Computed values

As measured, Ta2O5 (phase not stated) has an electronic permittivity of 4.84 (from refractive index squared). Calculations on B-tantalum(V) oxide with HSE yield an optical dielectric constant of 4.72, a lowest optical phonon frequency at Γ of 87 cm^-1 and a highest Γ-point phonon frequency including LO–TO splitting of 1007 cm^-1. Experiment gives unstrained SiC (4H, P63mc) an electron mobility of 1000 cm²/(V s). Experiment gives unstrained SiC (6H, P63mc) a hole mobility of 40 cm²/(V s) (300 K, drift mobility). Calculations on 2H-silicon carbide (space group No. 186) (+3% biaxial strain in the (0001) plane) with PBEsol on HSE06 bands+SOC yield an isotropically averaged electron mobility μe at 300 K of 597.3 cm² V⁻¹ s⁻¹, a μe,⊥(300 K) along the strain-plane normal of 252.5 cm² V⁻¹ s⁻¹ and a μh (300 K, perpendicular to the strained plane) of 1006 cm² V⁻¹ s⁻¹. With r²SCAN+U, we obtain for BeFe2O12Te4 (space group No. 9) a formation energy per atom of -1.49 eV per atom. Calculations on BiK3O4 (space group No. 13) with GGA-PBE yield a theoretical density of 4.47 g/cm^3, an energy relative to the most stable decomposition products of 15 meV/atom and a cohesive energy of the solid of 3.49 eV per atom. Calculations on Li3Pd2 (space group R-3m) with GGA-PBEsol yield a formation energy per atom of -0.34 eV per atom. With r²SCAN+U, we obtain for KLaO6Ti2 (space group No. 123) a theoretical density of 5.13 g/cm^3 and an energy relative to the most stable decomposition products of -23 meV/atom. Calculations on Ir2Rh3Sc (space group No. 166) with r²SCAN yield an energy relative to the most stable decomposition products of 12 meV/atom and a DOS at EF of 0.81 per eV per atom. In the lab, KNaTe (Pnma) shows a volume of 33.78 Å³/atom (diffraction). Calculations on KNaTe (space group No. 129) with r²SCAN yield a cell volume per atom of 35.0 A^3/atom. Calculations on LiN2Pa (space group No. 166) with r²SCAN, of the electrons alone yield a refraction index of 2.860 and an optical birefringence of 0.465. With r²SCAN+U fit to orders, Monte Carlo, we obtain for AsFe2LiO6 (space group No. 31) (transition: Néel) a T_N from exchange constants fitted to spin-configuration energies of 323 K. Calculations on HfNiPb5 (space group No. 123) with PW91 yield a calculated band gap Eg of 0.00 eV. With GGA-PBEsol, we obtain for nickeline (nickel arsenide) an elastic stiffness constant C33 of 241.0 GPa, an elastic stiffness constant C44 of 64.11 GPa, a Poisson's ratio (Hill) of 0.346, a speed of sound (longitudinal, polycrystalline) of 5.295 km/s, a transverse sound velocity vt of the polycrystalline aggregate of 2.568 km/s and a θD from elastic constants of 357.4 K. With r²SCAN, we obtain for InLa2 (space group No. 194) a theoretical density of 6.57 g/cm^3. With r²SCAN, we obtain for IrPtSbSn (space group No. 156) a formation energy per atom of -0.40 eV per atom. With r²SCAN, we obtain for GaNScZr (space group No. 186) a calculated band gap Eg of 0.00 eV. When SiO2 (P42/mnm) is measured, the thermal conductivity is 80 W/(m K) (single crystal, 295 K, time-domain thermoreflectance). Calculations on stishovite (silicon dioxide) with PET-MAD-S 1.6 (machine-learned potential) yield a lattice thermal conductivity (κxx + κyy + κzz)/3 at 300 K of 74.54 W m⁻¹ K⁻¹, a κL (⊥ c, 300 K) of 59.37 W m⁻¹ K⁻¹, a c-axis lattice thermal conductivity at 300 K of 104.9 W m⁻¹ K⁻¹ and an orientation-averaged phonon thermal conductivity at 300 K for isotopically pure material of 76.07 W m⁻¹ K⁻¹.